Computed values

tetragonal LaRuIrGa2 (space group I-4m2)
functional: r2SCAN
resistivity times mean free path, ρλ (along c): 32.76 10⁻¹⁶ Ω m²

cubic PdIn (space group Pm-3m), aluminum replacing indium (Al_In), 1 of 16 replaced
functional: PBEsol
density of states within about 0.4 eV of the Fermi level: 0.344 states/eV per atom

cubic MnP (space group F-43m)
functional: r2SCAN
volume: 20.8 Å³ per atom
measured: MnP (Pnma): volume = 12.34 Å³/atom (diffraction)

hcp Ag (space group P63/mmc)
functional: mBEEF
density of states within about 0.2 eV of the Fermi level: 0.270 states/eV per atom
mean Fermi velocity: 14.15 10⁵ m/s

tetragonal Zr2Fe2In (space group P4/mbm)
functional: AM05
density of states within about 0.2 eV of the Fermi level: 0.970 states/eV per atom
spin polarisation near the Fermi level: -17.31 %
largest spin moment on one atom: 1.540 μB

interface between ScGe and AlN (000-1)
functional: r2SCAN
interface energy: 1.78 J/m²

monoclinic Mn3O2F6 (space group Pc)
functional: r2SCAN+U
volume: 11.4 Å³ per atom

orthorhombic VO (space group Pbcm)
functional: r2SCAN+U
formation energy: -1.76 eV per atom
measured: VO (Fm-3m): formation enthalpy = -100 kcal/mol, or -2.17 eV/atom (298 K)

As2O3 (space group P321), (11-20) surface
functional: r2SCAN+rVV10
remark: perhaps lowered by a distortion
surface energy: 0.13 J/m²

orthorhombic NaEuTi2O6 (space group Pmn21)
functional: r2SCAN shifted to the HSE06 gap
refractive index at 589 nm (along a): 2.33
refractive index at 589 nm (along b): 2.34
refractive index at 589 nm (along c): 2.33

orthorhombic Y2TiSnO7 (space group Imma)
functional: r2SCAN
mean Bader charge (Y): 2.28 e
mean Bader charge (Ti): 2.39 e
mean Bader charge (Sn): 2.59 e
mean Bader charge (O): -1.36 e

LiScIrP (space group F-43m)
functional: PBEsol
Poisson's ratio (Hill average): 0.330
longitudinal speed of sound in a polycrystal: 5.138 km/s
transverse speed of sound in a polycrystal: 2.587 km/s
elastic Debye temperature: 361.1 K

NaIn (space group Fd-3m)
functional: r2SCAN+SOC
remark: The undoped crystal's own electrons and holes change the coefficient by 10 μV/K or more up to 10²¹ per cm³ at 300 K, up to 10²¹ at 600 K and up to 10²¹ at 900 K, and the second set's often at heavier doping and lower temperature too. Those values, of which some even have their sign reversed, hang on the overlap, and on giving electrons and holes the same relaxation time. r2SCAN can close a real gap. HSE06 gives these bands no gap
undoped Seebeck coefficient (300 K): -13 μV/K
undoped Seebeck coefficient (600 K): -24 μV/K
undoped Seebeck coefficient (900 K): -33 μV/K

CaFeSn2O6 (space group P42/nmc)
functional: r2SCAN+U
gap slope with pressure: 32.3 meV/GPa
calculated gap slope with log volume: -5.96 eV
calculated least direct gap slope with log volume: -5.97 eV
log moment slope with log volume: 0.00
hydrostatic bulk modulus: 184 GPa

monoclinic NaCa6Ni3O12 (space group C2)
functional: r2SCANh
volume: 11.3 Å³ per atom

rhombohedral Sr3ZnPtO6 (space group R-3c), zinc on the platinum site (Zn_Pt)
functional: r2SCAN with HSE06 band edges
remark: further charges may be stable
unpaired electrons (charge -1): 1
unpaired electrons (charge -2): 0.00